Simulation summary

Crystal & Space group & Case & Functional & Calculated band gap [eV] & measured \\
\hline
Zr-Mn-Pt compound ZrMnPt$_{2}$ & I$\bar{4}$m2, tetragonal & parallel magnetic moments & LDA & 0.00 & - \\
indium aluminum nitride InAl$_{2}$N$_{3}$ & P3m1, trigonal & P = 1.5 GPa & HSE06 & 2.35 & - \\
MgTlP & R-3m & - & HSE06 & 0.00 & - \\
HfAu5 & C2/m & (100) surface, 13.2 Å film & BEEF-vdW & 0.00 & - \\
tin chloride SnCl$_{2}$ & P2$_{1}$/m, monoclinic & - & r2SCAN & 3.30 & SnCl2 (Pnma): band gap 3.9 eV (300 K, diffuse reflectance) \\
C$_{8}$H$_{6}$Br$_{4}$ & P2$_{1}$/c, monoclinic & - & r2SCAN+rVV10 & 3.34 & - \\
scandium aluminum niobium nitride ScAlNb$_{2}$N$_{4}$ & P$\bar{3}$m1, trigonal & - & HSE06 & 0.93 & - \\
Cr3Si-type Ti$_{3}$Pt & - & - & r2SCAN & 0.00 & band gap 0 eV (a metal, no gap) \\